First-principles data

copper gallium oxide (P3m1) by MACE-MPA-0 (machine-learned potential) (remark: without LO-TO splitting) -> ω_max(Γ) 556 cm-1 [observed: CuGaO2 (rhombohedral delafossite, R-3m): highest zone-centre phonon = 729 cm⁻¹ (Raman spectroscopy)]
BaSrNb2O6 (P4/mmm) by r²SCAN -> width of the transparency window above the lowest plasmon 0.53 eV, width of the hyperbolic energy window 0.00 eV, chroma C* 82, CIE 1976 lightness (L*) 59, CIE a* 60, colour coordinate b* 55
Al3AsSb2 (P3m1) by HSEsol -> calculated min. direct gap 0.905 eV
HgZn2S3 (P3m1) by HSE06 -> calculated bandgap energy 1.80 eV
Al2AsP (P-4m2), biaxially strained by +4.5% in the (001) plane, cell otherwise fixed by GW (G₀W₀@PBEsol) -> calculated min. direct gap 1.866 eV
Ir3Lu2Sc (P-3m1) by r²SCAN -> magnetization M 0.00 μB per atom
Sr–O in 6 nm of Ga22In14N36 by VASP (HSE06 on PBE+U geometries) -> level position in the gap, Et − E_VBM 0.3672 eV, capture barrier for electrons 0.651 eV, log10 SRH carrier lifetime -4.62 s, base-10 logarithm of the internal quantum efficiency at 10 A·cm⁻² 1.89 %
Br6CuInRb2 (I4/m) by HSEsol -> magnetization M 0.00 μB per atom
AsHf2KSe3 (P-1) by r²SCAN -> crystal density 5.71 g/cm³, ΔE vs. competing phases -74 meV/atom, cohesive energy per atom 4.87 eV per atom
B2Re2Ru (P6_3/mmc), spin-unpolarized by r²SCAN -> crystal density 14.68 g/cm³, cohesive energy per atom 7.02 eV per atom, electronic density of states at the Fermi level N(EF) 0.42 per eV per atom
cristobalite-type boron arsenate, 5 GPa by PBEsol -> wavenumber of the lowest-lying optical phonon at the Brillouin zone centre (negative if imaginary) 226.9 cm-1, direction-averaged lattice contribution to the thermal conductivity at room temperature 34.61 W m-1 K-1, lattice thermal conductivity perpendicular to the c axis at room temperature 34.85 W m-1 K-1, lattice thermal conductivity κL along c at room temperature 34.11 W m-1 K-1, average lattice thermal conductivity of the isotopically pure crystal at room temperature 34.72 W m-1 K-1
LiPd (P-6m2) by PET-OMat-S (machine-learned potential) -> wavenumber of the lowest-lying optical phonon at the Brillouin zone centre (negative if imaginary) 175.7 cm-1
F6MgRb2Sn (Fm-3m) by r²SCAN+rVV10 -> crystal density 4.37 g/cm³, cohesive energy per atom 4.32 eV per atom
B4LuOs (Cmmm), spin-unpolarized by r²SCAN -> shear modulus μ 194 GPa, Young's modulus of elasticity 464 GPa
MgO4Rb2Si (Pc) by PBE -> ΔHf -2.40 eV per atom
S5SeSn3 (Cm), freestanding sheet, 2-layer by PBEsol+D3(BJ) -> harmonic mean of the directional hole effective masses 0.430 m_0
KReCl6 (C2/c) by r²SCAN -> maximum local moment m_max 1.24 Bohr magnetons, magnetic polarization J 0.11 T, Fermi-level spin polarization magnitude 100 %, energy of the lowest non-ferromagnetic order relative to the ferromagnetic state 3 meV per magnetic atom
Al3AsN2 (P3m1) by PBEsol -> ΔHf -0.75 eV per atom
calcium metaphosphate (C2/c) by r²SCAN -> crystal density 2.54 g/cm³, cohesive energy per atom 5.59 eV per atom [observed: CaP2O6 (tetragonal): density = 2.82 g/cm³]
MoSe4W (C2/m), freestanding sheet, 2-layer by PET-OMat-S+D3(BJ) (machine-learned potential) -> energy of cleavage 0.57 J/m^2
Ir2Sn2Ti2Zn (I-42d) by r²SCAN with independent particles and HSE06's gap -> photovoltaic efficiency limit for an absorber thickness of 30 nm 18.7 %
KO8P2Ta (C2/m) by r²SCAN -> high-frequency dielectric constant 2.89
FeB-type PtY (Pnma) by r²SCAN -> ΔHf -1.35 eV per atom [observed: formation enthalpy = -208 kJ/mol (powder, direct synthesis calorimetry at 1473 K)]
H4La3Si (P4/mmm) by r²SCAN -> magnetization M 0.00 μB per atom
NaCl-type strontium oxide by LDA -> atomic volume 16.3 Å^3/atom [observed: volume = 14.99 Å³/atom (diffraction)]
LaTeI (Pnma) by r²SCAN+D4 -> crystal density 6.15 g/cm³, ΔE vs. competing phases 80 meV/atom
AgLi2Sn (F-43m) by PBEsol -> atomic volume 16.9 Å^3/atom [observed: volume = 17.58 Å³/atom (diffraction)]
CSi3 (P-4m2) by PBEsol -> wavenumber of the lowest-lying optical phonon at the Brillouin zone centre (negative if imaginary) 178.9 cm-1
MgPb2S3 (P-3m1) by PBEsol (remark: doubtful) -> one-third of the trace of the high-frequency dielectric tensor 11.38, long-wavelength index of refraction (isotropic average) 3.373
Ag2BaGeS4 (I-42m) by r²SCAN -> magnetization M 0.00 μB per atom
ErPdGa2 (Cmcm) by r²SCAN -> atomic volume 17.9 Å^3/atom
ClInS4Sb2 (C2/m) by r²SCAN+rVV10 -> hole effective mass in the heaviest direction 4.58 m_0, VB1–VB2 splitting at the VBM 0.28 eV, minimum CB to CB+1 separation ΔE_min around the CBM 0.03 eV, smallest separation ΔE_min to the next band for near-edge hole states 0.07 eV, mean in-plane effective mass of holes mh* 0.97 m_0